First-principles data

F-43m ZnTe(100) on I-42m Cu2CdGeTe4(001)
functional: r²SCAN+rVV10 with HSE06 band edges
valence offset (film less substrate): 0.19 eV
conduction offset (film less substrate): 1.70 eV

KVHSe2O7 in P21/m
functional: r²SCAN+U
mean electron effective mass: 6.00 m_e

Mo2SBr2 in Cmcm
functional: r²SCAN+rVV10
volume: 23.0 Å³/atom

C9H14GdN3O10 in P-1
functional: r²SCAN+rVV10 shifted to the HSE06 gap
refractive index at 589 nm (at 35° from a): 1.58
refractive index at 589 nm (at 49° from b): 1.65
refractive index at 589 nm (at 40° from c): 1.72

Na2Pt3In in R-3m
functional: r2SCAN meta-GGA
plasma frequency: 4.76 eV
rms Fermi velocity: 6.62 ×10⁵ m/s
resistivity times mean free path: 15.3 ×10⁻¹⁶ Ω m²
lowest plasma frequency: 4.59 eV
highest plasma frequency: 5.08 eV
resistivity times mean free path along best axis: 13.6 ×10⁻¹⁶ Ω m²

Y6CuTe5 in C2/m
functional: r²SCAN+rVV10
unscreened plasma energy of free electrons: 2.37 eV
least unscreened plasma energy over polarisations: 2.24 eV
lowest plasmon: 15.54 eV
sunlight absorbed by an opaque piece: 63 %
daylight through a 10 nm film: 58 %
width of hyperbolic range: 0.00 eV

Na3TlPa2Se6 in C2/m
functional: r²SCAN+rVV10
energy above hull: 60 meV/atom
cohesive energy: 4.37 eV/atom
density: 6.09 g/cm³
formation energy with spin-orbit coupling: -1.382 eV/atom

Sc4Au3Sn in C2/m
functional: PET-OMAD-S (machine-learned potential)
volume: 19.6 Å³/atom

Ag24OS7Br8 in P-1, (010) surface
functional: r2SCAN meta-GGA
surface energy: 0.13 J/m2

TaB2(0001) (P6/mmm) contact on MgAl2Se4(0001) (R-3m)
functional: r²SCAN+rVV10 with HSE06 band edges
remark: this method failed a lab check: a barrier's change between two metals on one substrate
electron barrier: 0.341 eV
hole barrier: 1.62 eV

PbSnF6 in R-3
functional: r²SCAN shifted to the HSE06 gap
refractive index at 589 nm (across c): 1.56
refractive index at 589 nm (along c): 1.57

Ga3B4P7 in I-4m2, at 3 GPa
functional: HSE06 hybrid DFT
lattice constant a: 3.410 Å
lattice constant c: 35.30 Å
density: 3.796 g/cm³
mean distance to the nearest neighbour: 2.071 Å
shortest distance from P to its first shell of neighbours: 2.014 Å
longest distance from P to its first shell of neighbours: 2.275 Å

SrAl2TeO6 in C2/c, at 300 K
functional: r2SCAN meta-GGA
lattice thermal conductivity within one 100 nm grain (a): 3.6 W/(m K)
lattice thermal conductivity within one 100 nm grain (b): 3.0 W/(m K)
lattice thermal conductivity within one 100 nm grain (c): 4.3 W/(m K)

barium orthogermanate (Ba2GeO4) in Pnma
functional: r2SCAN meta-GGA
electronic permittivity: 3.06
ionic permittivity: 7.64
refractive index: 1.75
birefringence: 0.017
reflectance below the gap: 0.074
electronic polarisability: 13.4 Å³ per formula unit
measured: refractive index = 1.83 (orthorhombic, at 589 nm, least principal value)

Hf6CoGa2 in P-62m, neutral Co vacancy, Co-rich
functional: r2SCAN meta-GGA
unrelaxed formation energy: 1.79 eV

LaCrAl5 in P4/mmm
functional: r2SCAN meta-GGA
shear modulus: 52.1 GPa
Young's modulus: 126 GPa
Poisson ratio: 0.21
density: 3.82 g/cm³
hydrostatic bulk modulus: 70.7 GPa
universal anisotropy index: 0.29

indium monotelluride (InTe) in P-6m2
functional: HSE06 hybrid DFT
electronic permittivity: 8.25
refractive index: 2.87
birefringence: 0.150
reflectance below the gap: 0.234
electronic polarisability: 12.1 Å³ per formula unit

Zn3BeO4 in Pmn21
functional: r2SCAN meta-GGA
rms displacement at 298 K (Zn, a): 0.079 Å
rms displacement at 298 K (Zn, b): 0.079 Å
rms displacement at 298 K (Zn, c): 0.081 Å
rms displacement at 298 K (Be, a): 0.077 Å
rms displacement at 298 K (Be, b): 0.076 Å
rms displacement at 298 K (Be, c): 0.076 Å

LiTlO in R-3m
functional: r²SCAN + SOC
valence spin splitting: 0.00 meV
valence spin splitting coefficient α: 0.00 eV Å
conduction spin splitting: 0.00 meV
conduction spin splitting coefficient α: 0.00 eV Å

K2DyPuO6 in Fm-3m
functional: r2SCAN meta-GGA
volume: 15.3 Å³/atom

Ti4Ta4SiGe3 in Amm2, +2.4% biaxial strain in the (100) plane, other dimensions held
functional: MACE-MPA-0 (machine-learned potential)
lowest optical phonon at the zone centre (negative if imaginary): -52.44 cm⁻¹

vanadium dioxide (VO2) in Imm2
functional: r²SCAN+U
gap slope with pressure: -13.8 meV/GPa
calculated gap slope with log volume: 2.51 eV
calculated least direct gap slope with log volume: 2.14 eV
log moment slope with log volume: 0.10
hydrostatic bulk modulus: 183 GPa
measured: VO2 (monoclinic M1, P21/c): bulk modulus = 213 GPa (300 K, high-pressure powder XRD)

SnN2S2 in C2/m
functional: HSE06 hybrid DFT
calculated band gap: 2.48 eV

MnCoSi2 in P4/mmm
functional: r2SCAN meta-GGA
states at the Fermi level per eV per atom of its element (Mn 3d): 0.22
states at the Fermi level per eV per atom of its element (Co 3d): 0.15
states at the Fermi level per eV per atom of its element (Si 3p): 0.047